Computed values

With HSE06, we obtain for Cs3NbO4 in Imm2 (-0.75% biaxial strain in the (001) plane) a theoretical direct band gap of 4.789 eV, a strain energy of 0.551 meV atom⁻¹ and an average in-plane stress (σxx + σyy)/2 (tensile > 0) of -0.320 GPa.

Calculations on TaVPd2Al2 in P-4m2 with vdW-DF-C09 yield an E_form of -0.14 eV atom⁻¹.

Calculations on a BaSi6/AlGaN2 (10-10) Schottky contact with r2SCAN yield an interface energy per unit area of 0.16 J m⁻².

With PET-OMat-S (machine-learned potential), we obtain for BeAl2SiN4 in I-42m an E_form of -1.33 eV atom⁻¹.

With r²SCAN+rVV10, we obtain for C20H22Cl2N2O6PdS2 in P-1 an electric field gradient Vzz at N of -2.57 ×10²¹ V/m², an EFG asymmetry parameter η at the N site of 0.05, a magnitude of e²qQ/h at the N site of 1.27 MHz, a highest N NQR frequency of 0.968 MHz, an electric field gradient Vzz at S of -19.2 ×10²¹ V/m² and an EFG asymmetry parameter η at the S site of 0.12.

With LDA, we obtain for WNbCu3Al3 in P4mm a density of states N(E) averaged over approximately EF ± 0.2 eV of 0.627 states/eV per atom.

Calculations on Ca2ScRhO6 in P21/c with r2SCAN yield a second-order elastic constant C46 of 1.3 GPa.

With r²SCAN+rVV10, we obtain for a film of YCu5 (0001) on PbS (111) (remark: this method failed a lab check: work of separation) a work of separation W_sep of 1.59 J m⁻².

Calculations on Mn3OF5 in C2/m with HSE06 yield a high-frequency relative permittivity of 2.97, an optical index n of 1.72, a double refraction of 0.283, a below-gap reflectance of 0.071 and a clamped-ion polarisability of 10.6 Å³ per formula unit.

With PBE0, we obtain for the (S_O + Ga_Si) complex in α-quartz silica (remark: Ga_Si–S_O(+3) has rearranged away from the named sites; Ga_Si–S_O(+3) may not be converged; S_O(+2) may not be converged; the host may rearrange around S_O(+2)) a binding energy Eb (positive if bound) for Ga_Si^{+1} + S_O^{+2} -> (Ga_Si–S_O)^{+3} of 4.66 eV.

With PBEsol, we obtain for LiLuSiCO6 in R3 a V/N of 11.4 Å3/atom.

Calculations on Mn2Co3GaS8 in R-3m with HISS (remark: not the ground state) yield a maximum spin magnetic moment on a single atom of 4.426 μ_B.

Calculations on Rh2In3Sb in Pn-3m with r2SCAN yield an E_form of -0.44 eV atom⁻¹.

With r2SCAN, we obtain for YCo4Si in Cmmm a maximum sphere-projected spin moment of 1.85 μ_B and an energy change from the most favourable altermagnetic order to the most favourable competing order of -179 meV per magnetic atom. In the lab, YCo4Si (hexagonal CaCu5-type, P6/mmm) shows an ordered moment of 0.56 μB (for Co, 5 K, powder neutron diffraction).

With r2SCAN, we obtain for ScGa3O6 in P2/m a crystallographic density Dx of 5.22 g/cc, a formation energy ΔEcp relative to the most competing phases of 6 meV atom⁻¹ and an atomisation energy per atom of 5.48 eV atom⁻¹.

With r²SCAN+rVV10 with HSE06 band edges, we obtain for a V_Ge center in Ge2SeS in P21/m (lattice site 2e (0.11, 0.25, 0.37), growth environment where the defect forms most readily) a formation energy for EF in the middle of the band gap of 0.29 eV.

With r²SCAN+U, we obtain for Li2CuO2 (lithium cuprate) in Immm a crystallographic density Dx of 3.74 g/cc and a formation energy ΔEcp relative to the most competing phases of -48 meV atom⁻¹. Experimentally, it has a density of 3.68 g/cm³ (single crystal, X-ray diffraction).

Calculations on the (101) surface of HfVAu4 in P4/mmm (12.8 Å film) with r2SCAN yield a surface energy of 1.77 J m⁻².

With r2SCAN, we obtain for TiNbMnFe in P4mm a Curie–Weiss temperature of 361 K.

Calculations on HfBi2 in Pnnm with r²SCAN+rVV10 yield a K0 of 80 GPa.

With optB86b-vdW, we obtain for chalcopyrite CuGaTe2 in I-42d an elastic modulus C33 of 71.1 GPa, an elastic modulus C44 of 32.6 GPa and an elastic modulus C66 of 33.4 GPa.

Calculations on LaAlGe2 in Cmcm with r2SCAN yield a V/N of 22.6 Å3/atom.

With DD-RSH-CAM, we obtain for Ba2NF in R-3m a theoretical direct band gap of 2.609 eV.

Calculations on FrSr2Nb3O10 in P4/mmm with r2SCAN yield an E above hull of 0.0 meV atom⁻¹, a crystallographic density Dx of 5.74 g/cc and a DFT+SOC formation energy of -3.057 eV atom⁻¹.

Calculations on Mn3GeS7 in P1 with r²SCAN+rVV10 yield a second-order elastic constant C44 of 8.8 GPa, a second-order elastic constant C55 of 5.8 GPa, a second-order elastic constant C66 of 40.3 GPa, a second-order elastic constant C14 of 1.2 GPa, a second-order elastic constant C15 of 2.6 GPa and a second-order elastic constant C16 of -2.6 GPa.

With r²SCAN with spin–orbit coupling, we obtain for SnO (tin monoxide) in Cmce an intrinsic thermopower at 900 K of -503 μV/K.

With r²SCAN+rVV10, we obtain for PdSe2Cl2 in C2/m an effective electron mass in the c direction of 0.53 m_e, an electron m* (∥ b) of 2.6 m_e and a me* (⊥ bc) of 12 m_e.

Calculations on La3YMg in C2/m with r2SCAN yield an yttrium site moment of 0.13 μ_B.

With r2SCAN, we obtain for DyRhGe2 in Immm an imaginary part of the interband dielectric function at 3 eV of 12 and an imaginary part of the interband dielectric function at 5 eV of 10.

Calculations on a Nb/SiGe (001) Schottky contact with r²SCAN with HSE06 band edges yield an n-type SBH of 0.49 eV and a p-type SBH of 0.55 eV.

With r2SCAN, we obtain for Mg2VN2F in P63/mmc an E_form of -1.64 eV atom⁻¹.

With r2SCAN, we obtain for M'-type yttrium tantalate a highest longitudinal-optic (LO) polar mode frequency of 832 cm^-1.